DFT results

When monoclinic PdPtGeSi (space group Pm, no. 6) (uniaxial [001] strain of +2%, laterally clamped) is calculated with AM05, the density of electronic states g(E) within roughly 0.2 eV on either side of the Fermi level is 0.278 states/eV per atom. When monoclinic Fe-Co-Ni compound Fe3CoNi6(010) (space group P21/m, no. 11) (film thickness 4.0 Å) is calculated with r2SCAN meta-GGA, the density of electronic states g(E) within roughly 0.2 eV on either side of the Fermi level is 0.742 states/eV per atom, the spin polarisation in the vicinity of the Fermi level is -59.31 % and the highest spin moment of any atom is 3.205 μ_B. We ran r2SCAN meta-GGA on tetragonal V-Ni-Cu compound VNi5Cu2 (space group I4/mmm, no. 139) and found that its density of electronic states g(E) within roughly 0.2 eV on either side of the Fermi level is 0.689 states/eV per atom. We ran r2SCAN meta-GGA on monoclinic Ti4Si3Ge (space group P2/m, no. 10) (uniaxial [100] strain of +4.5%, laterally clamped) and found that its density of electronic states g(E) within roughly 0.2 eV on either side of the Fermi level is 0.578 states/eV per atom, its strain energy per atom is 13.89 meV/atom and its axial stress under uniaxial loading (tensile positive) is 6.074 GPa. We ran HSEsol on cubic Au-Mg-Cu-Zn compound AuMgCuZn (space group F-43m, no. 216) (keeping the AuAgCuZn lattice) and found that its density of electronic states g(E) within roughly 0.2 eV on either side of the Fermi level is 0.224 states/eV per atom and its Fermi-surface average of vF is 14.71 10⁵ m/s. When a two-dimensional structure of rhombohedral AgSb2Te4 (space group R-3m, no. 166) (1-layer slab) is calculated with LDA (VWN), the density of electronic states g(E) within roughly 0.2 eV on either side of the Fermi level is 0.479 states/eV per atom. When Co4N (Pm-3m) is measured, the ordered moment is 1.48 μB (film, for Co, 300 K, XMCD). When γ′-tetracobalt nitride is calculated with WC, the density of electronic states g(E) within roughly 0.2 eV on either side of the Fermi level is 1.337 states/eV per atom, the spin polarisation in the vicinity of the Fermi level is -79.01 % and the highest spin moment of any atom is 1.886 μ_B. When tetragonal Si3C2Ge (space group I-4m2, no. 119) is calculated with N12, the density of electronic states g(E) within roughly 0.2 eV on either side of the Fermi level is 0.181 states/eV per atom.